Calculated properties

r²SCAN+rVV10 predicts that C4H6F4Li2N2O11S4 in P-1 has an atomic volume of 11.8 Å³/atom. As measured, C4H6F4Li2N2O11S4 (P-1) has a volume of 12.76 Å³/atom (223 K, diffraction).

r2SCAN gives Sc4ZrN5 in I4/m an atomic volume of 11.5 Å³/atom.